Formula	Space group	experiment	Method	Result
Pb5Te4Se	I4/mmm	-	r2SCAN+rVV10	electric field gradient V$_{zz}$ at Se 1.18 ×10²¹ V/m²; electric field gradient asymmetry η at the selenium nucleus 0.00
ZnSc2GeO6	R3	-	HSE06	ε$_{inf}$ 3.98; n 2.00; refractive index anisotropy (Δn) 0.041; below-bandgap Fresnel reflectance 0.110; α$_{el}$ 12.8 Å³ per formula unit
Ba2AlRuO6	Fm-3m	-	r2SCAN+SOC	O orbital magnetic moment (spin quantization axis along c) 0.003 μB; orbital moment per O atom (M ∥ a) 0.003 μB
iron(III) titanate	C2/c, No. 15	volume 10.43 Å³/atom (diffraction)	HSE06	mean atomic volume 10.4 Å³/atom